Computed values

layered perovskite Sr2MoO4 in I4/mmm; r2SCAN; transparency bandwidth above the lowest plasmon energy 0.18 eV; width of the spectral range with hyperbolic behavior 1.07 eV; C* (CIE L*C*h) 30; CIE L* 57; CIE a* -10; CIELAB yellow-blue coordinate b* 28
pyrite-type PtAs2; PET-OMAD-S (machine-learned potential); longitudinal sound velocity vl (polycrystalline) 4.797 km s⁻¹; transverse elastic wave velocity in the polycrystal 2.687 km s⁻¹; Debye temperature from elastic constants 340.3 K [experimental value: Debye temperature = 325 K (approximate)]
Cs3Li3SbAs in R3m; HSE06; calculated electronic band gap 1.67 eV
Lu2InN3 in Immm; AM05; harmonic average of the effective mass of holes over crystal directions 0.572 m0
Hf2NbCN2 in P3m1, same cell size and shape as Hf2ZrCN2; vdW-DF-cx; near-Fermi-level density of states (DOS, window half-width ≈ 0.2 eV) 0.301 states/eV per atom
CsWIF6 in R3m; HSE06; calculated direct band gap 2.79 eV
WVC in I-4m2; WC; near-Fermi-level density of states (DOS, window half-width ≈ 0.2 eV) 0.658 states/eV per atom
NaHSe in P2_1/m; r2SCAN; pressure derivative of the average refractive index (dn/dP) 25.79 10⁻³ per GPa; maximum stress-optic coefficient 84.36 per TPa; highest AO figure of merit for longitudinal acoustic waves 28.7 10⁻¹⁵ s³/kg
MgGa2GeN4 in I-4, (001) in-plane biaxial strain of +1.5%; PBEsol; lowest zone-center optical phonon frequency (negative if imaginary) 201.4 1/cm
KIrIn2 in Cmcm; r2SCAN; ρ_calc 7.16 g/cc; decomposition energy (negative if stable) 78 meV per atom; atomization energy per atom 3.34 eV per atom; N(EF) 0.48 per eV per atom
RhSn4 in I4_1/amd; PBE; ρ_calc 7.60 g/cc; decomposition energy (negative if stable) 88 meV per atom; atomization energy per atom 3.85 eV per atom; N(EF) 0.55 per eV per atom
rocksalt CsCl in Fm-3m; LDA; average volume per atom 38.0 A^3/atom [experimental value: volume = 43.24 Å³/atom (diffraction)]